Computed values

Formula, Symmetry, Functional, Volume per atom [Å3/atom], expt.
Ba2HoInSe5, Cmc21, r2SCAN+rVV10, 29.7, -
triclinic CoMo3Sb4O4F36, #1, r2SCAN+rVV10, 13.9, -
PrNiC2, Amm2, r2SCAN meta-GGA, 13.5, -
Ta2O5, P4/nmm, HSE06 hybrid DFT, 14.2, Ta2O5 (Pmmm): volume = 12.73 Å³/atom (diffraction)
Ta3NiB3, Cmcm, r2SCAN meta-GGA, 11.1, -
rhombohedral LiFe6Ge5, #166, r2SCAN meta-GGA, 13.4, volume = 13.38 Å³/atom (diffraction)
tetragonal CaSc4Ni5, #123, r2SCAN meta-GGA, 16.3, -
monoclinic ordered RhAs0.8P0.2, #14, r2SCAN+rVV10, 17.3, -
fcc Rh, -, SCAN+rVV10, 13.4, volume = 13.75 Å³/atom (diffraction)
trigonal CaMn2Nb3O9, #158, r2SCAN meta-GGA, 11.9, -
BaPdGe3, I4mm, r2SCAN meta-GGA, 21.8, -
tetragonal SrY2Ag3, #123, r2SCAN meta-GGA, 25.5, -
cubic Ti8Mo4NiRh3, #221, DFT (PBEsol), 14.5, -
cubic Co3O4, -, r2SCAN+rVV10, 9.2, "volume = 9.43 Å³/atom (296 K, diffraction)"
tetragonal Sc2FeRu5B2, #127, r2SCAN meta-GGA, 12.9, -
BiInSe2, R-3m, r2SCAN meta-GGA, 28.7, -